{"formula": "rhombohedral Ba₂LaRuO₆", "sg": "R3̄", "case": "-1% uniaxial strain along [0001]", "xc": "PBEsol", "remark": "not the ground state", "lowest optical phonon frequency at Γ (imaginary shown as negative) [cm⁻¹]": 58.89}
{"formula": "monoclinic HfZr₂Pt₄Bi₄", "sg": "C2", "xc": "r2SCAN", "mass density [g/cc]": 12.14, "mean nearest-neighbor separation [Å]": 2.751}
{"formula": "K4Mn3F10", "sg": "I4/mmm", "xc": "r²SCAN+U shifted to the HSE06 gap", "zero-frequency electronic refractive index": 1.45, "high-frequency dielectric constant": 2.12, "real part of the complex refractive index at 589 nm": 1.46, "long-wavelength refractive-index anisotropy": 0.001, "Δn(589 nm)": 0.002, "Abbe number": 76}
{"formula": "rhombohedral InCr₂VO₆", "sg": "R3", "xc": "r²SCAN+U shifted to the HSE06 gap", "zero-frequency electronic refractive index": 2.17, "high-frequency dielectric constant": 4.70, "real part of the complex refractive index at 589 nm": 2.24, "long-wavelength refractive-index anisotropy": 0.032, "Δn(589 nm)": 0.035, "Abbe number": 22}
{"formula": "a-Se-Sb-Ge (25 at.% Sb and 21 at.% Ge, balance Se)", "xc": "r2SCAN", "remark": "a learned potential made the glass", "zero-frequency dielectric constant": 20.9}
{"formula": "tetragonal VIr₃Ga₂", "sg": "P4/mmm", "case": "193Ir Mössbauer effect", "xc": "r2SCAN", "average Mössbauer isomer shift (IS) referenced to iridium metal [mm/s]": -0.15}
{"formula": "tetragonal MgZnSnAl₂", "sg": "I4mm", "xc": "r2SCAN", "calculated bandgap [eV]": 0.00}
{"formula": "scheelite CaWO₄", "case": "+1.5% uniaxial strain along [001]", "xc": "optB88-vdW", "calculated bandgap [eV]": 4.08}
{"formula": "tetragonal YAgTe₂", "sg": "P4̄2₁m", "xc": "r²SCAN+rVV10", "pressure coefficient dω/dp of the highest optical phonon [cm-1/GPa]": 7.3, "mode Grüneisen parameter of the highest-frequency phonon": 2.10, "minimum mode Grüneisen parameter γ_min (ω ≥ 50 cm-1)": 1.0, "bulk modulus B [GPa]": 47}
{"formula": "tetragonal UAuAs₂", "sg": "P4/nmm", "xc": "PBEsol", "cell volume per atom [Å³ per atom]": 19.1}
{"formula": "Ni2Pd6Ag", "sg": "P-6m2", "xc": "r2SCAN", "intraband plasma frequency [eV]": 5.11, "root mean square (RMS) electron velocity on the Fermi surface [×10⁵ m/s]": 4.94, "ρ0λ product [×10⁻¹⁶ Ω m²]": 10.3, "smallest intraband plasma frequency [eV]": 2.14, "ħω_p (max) [eV]": 6.07, "ρ0λ along the best axis [×10⁻¹⁶ Ω m²]": 7.27}
{"formula": "rhombohedral Y₃Mn₂Ni₇", "sg": "R3̄m", "xc": "r2SCAN", "shortest Mn–Ni distance [Å]": 2.46, "first-neighbor distance r(Ni–Ni) [Å]": 2.49, "shortest Y–Ni distance [Å]": 2.88, "shortest Y–Mn distance [Å]": 2.93}
{"formula": "monoclinic Ag₄CdSi₂S₇", "sg": "Cc", "case": "S-on-Cd antisite defect (SCd)", "xc": "r²SCAN with HSE06 band edges", "(-/2-) charge transition level above the VBM [eV]": 1.41, "(-/2-) charge transition level below the CBM [eV]": 0.97}
{"formula": "monoclinic Ca₂LaMn₄AmO₁₂", "sg": "Pm", "xc": "HSE06", "calculated single-spin-channel band gap [eV]": 4.48}
{"formula": "tetragonal SrCu₈P₄", "sg": "I4/m", "xc": "r2SCAN", "Sr 4d contribution to N(EF) in states per eV per Sr atom": 0.16, "Cu 3d contribution to N(EF) in states per eV per Cu atom": 0.15, "P 3p contribution to N(EF) in states per eV per P atom": 0.45}
{"formula": "Sc2WB6", "sg": "P6/mmm", "case": "(10-11) surface", "xc": "r2SCAN", "work function Φ [eV]": 3.56}
{"formula": "In4Se3", "sg": "Pnnm", "xc": "perturbation theory (r²SCAN)", "ε∞ (AMSET input)": 13.0}
{"formula": "orthorhombic CaYAuSeTe₂", "sg": "Cmcm", "case": "Au-site Hg (HgAu), 1 in 6", "xc": "r2SCAN", "substitution energy E_sub [eV]": 1.09}
{"formula": "rhombohedral BaTa₂O₃(AsO₄)₂", "sg": "R3̄m", "case": "negative charge carriers (e⁻)", "xc": "HSE06 with spin–orbit coupling", "900 K Seebeck coefficient when doped to 1e+18 carriers per cubic centimeter [μV K⁻¹]": -636, "900 K Seebeck coefficient when doped to 1e+19 carriers per cubic centimeter [μV K⁻¹]": -438, "900 K Seebeck coefficient when doped to 1e+20 carriers per cubic centimeter [μV K⁻¹]": -247, "900 K Seebeck coefficient when doped to 1e+21 carriers per cubic centimeter [μV K⁻¹]": -132}
{"formula": "tetragonal SrPtGaAl₂", "sg": "I4mm", "xc": "r2SCAN", "absorptive part of the interband relative permittivity at 3 eV": 10, "absorptive part of the interband relative permittivity at 5 eV": 5.8}
{"formula": "monoclinic Hf₂IrGe", "sg": "P2₁/m", "xc": "r2SCAN", "resistivity × MFP, worst axis [×10⁻¹⁶ Ω m²]": 17.6}
{"formula": "tetragonal CuAlSnSe₄", "sg": "I4̄", "case": "at 300 K", "xc": "r²SCAN+rVV10", "frequency at which the normalised accumulated lattice thermal conductivity for 100 nm crystallites reaches 50% [cm⁻¹]": 42, "frequency at which the normalised accumulated lattice thermal conductivity for 100 nm crystallites reaches 90% [cm⁻¹]": 73}
{"formula": "monoclinic Cs₃TiCl₆", "sg": "C2/c", "case": "(100) slab, outermost layer half a plane of TiCl₂, subsurface Cl, from the bulk band edges", "xc": "r²SCAN+U+rVV10", "surface ionization potential [eV]": 5.02}
{"formula": "CaAl2SiN4", "sg": "I-42m", "case": "temperature: 300", "xc": "HSE06", "κL along c at 300 K (HSE06, phonon BTE) [W/(m K)]": 31.34}
{"formula": "K2NiF4-type Ca2SiO4", "sg": "I4/mmm", "case": "+0.8% uniaxial strain along [110]", "xc": "r²SCAN+D4", "lowest optical phonon frequency at Γ (imaginary shown as negative) [cm⁻¹]": 198.1, "relative permittivity εr (electronic contribution, averaged over directions)": 3.498, "orientationally averaged refractive index in the long-wavelength limit": 1.870, "experimental value": "unstrained Ca2SiO4 (larnite): refractive index = 1.715 (at 589 nm, single tabulated value)"}
{"formula": "hexagonal GeSb₂Te₄", "sg": "R3̄m", "xc": "r²SCAN+rVV10", "linear thermal expansion coefficient αa at 300 K [×10⁻⁶ K⁻¹]": 22.0, "linear thermal expansion coefficient αb at 300 K [×10⁻⁶ K⁻¹]": 22.0, "linear thermal expansion coefficient along the c axis at 300 K [×10⁻⁶ K⁻¹]": 17.0, "experimental value": "GeSb2Te4 (alloy, 21-layer polytype, R-3m): linear thermal expansion coefficient = 16.7 10⁻⁶/K (295 K, synchrotron powder X-ray diffraction)"}
{"formula": "rhombohedral BaPH", "sg": "R3m", "xc": "r2SCAN", "electron effective mass mn* (density of states) [m_e]": 1.2, "effective density of states in the conduction band at 300 K [cm^-3]": 3.1e+19, "energy separation between the two lowest conduction bands [eV]": 3.39, "valence-band hole effective mass [m_e]": 0.52, "effective hole mass for density of states calculations [m_e]": 0.90, "valence-band effective DOS at 300 K [cm^-3]": 2.1e+19}
{"formula": "tetragonal Li₂Zr₂Pt₂GaAl", "sg": "P4̄m2", "xc": "r2SCAN", "magnitude of CQ(Ga) [MHz]": 1.25, "Ga NQR frequency ν_NQR (highest line) [MHz]": 0.624, "EFG Vzz (Al) [×10²¹ V/m²]": -0.093, "Al quadrupolar asymmetry parameter ηQ": 0.00, "magnitude of CQ(Al) [MHz]": 0.330, "Al NQR frequency ν_NQR (highest line) [MHz]": 0.099}
{"formula": "monoclinic YPaSe₄", "sg": "C2/m", "xc": "r²SCAN+rVV10 shifted to the HSE06 gap", "calculated E_onset − Eg [eV]": 0.36, "direct absorption edge (α = 10 μm⁻¹) [eV]": 2.80, "direct-transition absorption coefficient α(589 nm) [per μm]": 0.00, "limiting efficiency of a 0.5-micrometre-thick solar cell based on the direct absorption spectrum [%]": 14.2}
{"formula": "C12H12Cl4N2O4", "sg": "C2/c", "xc": "r²SCAN+rVV10", "E(VB) − E(VB−1) [eV]": 0.00}
{"formula": "tetragonal CuBe₂", "sg": "I4/mmm", "case": "(103) slab", "xc": "r2SCAN", "work function Φ [eV]": 5.18}
{"formula": "cubic SrAuAl", "sg": "P2₁3", "xc": "r2SCAN", "ħω_p [eV]": 2.6, "vF,rms [×10⁶ m/s]": 0.55, "ħω_ln [meV]": 10, "ħω̄_2 [meV]": 17, "product λ⟨ω²⟩ of electron-phonon coupling strength and mean-square phonon energy [meV²]": 50, "energy below which phonons contribute 50% of the EPC constant λ [meV]": 10}